Computed values

Within r2SCAN, PdRh<sub>2</sub>YB (P4/mmm, no. 123) is found to have a V<sub>zz</sub>(Y) of -1.22 ×10²¹ V/m², an EFG asymmetry parameter η at the Y site of 0.00, a V<sub>zz</sub>(Rh) of 4.39 ×10²¹ V/m², an EFG asymmetry parameter η at the Rh site of 0.52, a V<sub>zz</sub>(Pd) of -5.36 ×10²¹ V/m² and an EFG asymmetry parameter η at the Pd site of 0.00. ZnIr<sub>5</sub>Sc<sub>6</sub> (Immm, no. 71) was studied in r2SCAN, where its bulk modulus B equals 160 GPa. Within r2SCAN+U, Fe<sub>2</sub>MgO<sub>5</sub> (Cmcm, no. 63) is found to have an a-axis hole mass m<sub>h</sub>,a of 0.89 m₀, a hole mass parallel to the c-axis of 1.9 m₀ and a b-axis hole effective mass of 5.0 m₀. Within r2SCAN, chalcopyrite InAgSe<sub>2</sub> (I-42d, no. 122) is found to have a temperature derivative of the valence band maximum energy at 300 K without thermal expansion of -0.13 meV/K, a zero-point shift ΔE<sub>VBM</sub> without lattice expansion of 13 meV and a valence band edge shift at 300 K (fixed lattice) of -29 meV. Within r2SCAN, the (001) surface of KCN (Pmmn) (15.8 Å film) is found to have a theoretical energy gap of 5.11 eV. Within r2SCAN, AlSc<sub>3</sub>Mg<sub>2</sub>O<sub>8</sub> (R-3m, no. 166) is found to have a D<sub>calc</sub> of 3.533 g/cc, a ⟨d<sub>NN</sub>⟩ of 1.988 Å, a lattice parameter along the a axis of 6.126 Å, a c lattice constant of 14.68 Å, an average distance between Al and its 6 nearest neighbours of 1.973 Å and an average distance between Sc and its 6 nearest neighbours of 2.101 Å. Mobile holes (h⁺) in CaCN<sub>2</sub> (R-3m, no. 166) was studied in r2SCAN + SOC, where its Seebeck coefficient (1e+18 cm⁻³ doping, 300 K) equals 578 μV K⁻¹, its Seebeck coefficient (1e+19 cm⁻³ doping, 300 K) equals 381 μV K⁻¹, its Seebeck coefficient (1e+20 cm⁻³ doping, 300 K) equals 194 μV K⁻¹ and its Seebeck coefficient (1e+21 cm⁻³ doping, 300 K) equals 61 μV K⁻¹. Cr<sub>2</sub>S<sub>3</sub> (P-31c, no. 163) was studied in r2SCAN, where its Curie-Weiss temperature θ<sub>CW</sub> equals -86 K. In the lab, Cr2S3 (P-31c) shows a Curie-Weiss temperature of -525 K (trigonal, fitted over 210-1100 K). Within r2SCAN+rVV10, HfCe<sub>2</sub>Rb<sub>3</sub>Se<sub>6</sub> (C2/m, no. 12) is found to have a formation energy per atom of -1.80 eV atom⁻¹. Within r2SCAN, GdSbS (P4/nmm, no. 129) is found to have a magnetic moment of 0.00 μB per atom. RhSrC<sub>2</sub> (Amm2, no. 38) was studied in r2SCAN, where its 450 nm reflectance equals 41 %, its 550 nm reflectance equals 48 %, its 633 nm reflectance equals 43 % and its 650 nm reflectance equals 42 %. 3C-SiC (F-43m) (+1.5% biaxial strain in the (110) plane) was studied in r2SCAN, where its minimum optical phonon frequency ω<sub>min</sub> at the Γ point (imaginary modes negative) equals 761.9 cm-1. magnesium/a-Al<sub>2</sub>O<sub>3</sub> was studied in r2SCAN with HSE06 band edges (remark: a learned potential made the glass; doubtful), where its hole barrier height equals 4.96 eV. Cd<sub>2</sub>AsI (Pmn2<sub>1</sub>, no. 31) was studied in r2SCAN+rVV10, where its theoretical Kane energy parameter of the lowest vertical band-to-band transition equals 2.06 eV. Ga<sub>2</sub>Ag<sub>2</sub>GeO<sub>6</sub> (C2/m, no. 12) (at 600 K) was studied in r2SCAN, where its κ<sub>L</sub> along a equals 6.9 W/(m K), its lattice thermal conductivity along the b axis equals 6.4 W/(m K) and its lattice part of the thermal conductivity along c equals 9.6 W/(m K). Within HSE06, Ge2SeS (R3m) is found to have a theoretical direct gap E<sub>g</sub>^dir of 0.88 eV, a D<sub>calc</sub> of 4.74 g/cc and a formation energy ΔE<sub>cp</sub> relative to the most competing phases of 117 meV atom⁻¹. Measurements on Ge2SeS (alloy, Pnma) find a smallest direct gap of 1.38 eV (polarised absorption and photoreflectance). the Sn<sub>4</sub>CaSr<sub>3</sub>O<sub>12</sub>(010) surface (Pm, no. 6) (outermost layer 2 O, subsurface 2 Sn, from the bulk band edges) was studied in r2SCAN, where its valence band maximum below the vacuum level equals 6.37 eV. HfLaF<sub>7</sub> (P2<sub>1</sub>, no. 4) was studied in r2SCAN shifted to the HSE06 gap, where its n (λ = 589 nm, E at 14° to a) equals 1.46, its b-axis refractive index at 589 nm equals 1.46 and its principal refractive index at 589 nm (axis inclined 27° to c) equals 1.47. the InFrO<sub>2</sub>(110) surface (I-42d, no. 122) (15.7 Å film) was studied in PBEsol, where its surface energy σ equals 0.70 J m-2. Within r2SCAN+U, Y3MnO6 (R-3) is found to have a maximum on-site magnetic moment of 4.29 μB, a J<sub>s</sub> of 0.34 T and a min(E<sub>non</sub>-FM) − E<sub>FM</sub> of 1 meV per magnetic atom. Within r2SCAN, Ag<sub>2</sub>Pd<sub>3</sub>Ba (P6/mmm, no. 191) is found to have a plasma energy ħω_p of 3.68 eV, an RMS Fermi velocity of 5.75 ×10⁵ m/s, an electrical resistivity times electron MFP of 22.3 ×10⁻¹⁶ Ω m², a minimum plasma frequency of 3.48 eV, a highest plasma frequency ω<sub>p</sub> in any direction of 4.04 eV and a resistivity × MFP along the best axis of 21.8 ×10⁻¹⁶ Ω m². LaFeN2 (I-42d) was studied in r2SCAN, where its modulus of rigidity equals 40 GPa and its Young's modulus equals 107 GPa. Within r2SCAN, the PtCaGe<sub>2</sub>(010) surface (Cmcm, no. 63) (outermost layer half a plane of Ca, subsurface Ge) is found to have a WF of 2.61 eV. Within r2SCAN+rVV10, CeNa<sub>2</sub>SbTe<sub>4</sub> (P2/m, no. 10) is found to have a b-axis electron effective mass of 0.18 m₀, an electron effective mass in a direction tilted 4 degrees from the a axis of 0.33 m₀ and a m<sub>e</sub>* at 4° from the ab-plane normal of 0.88 m₀.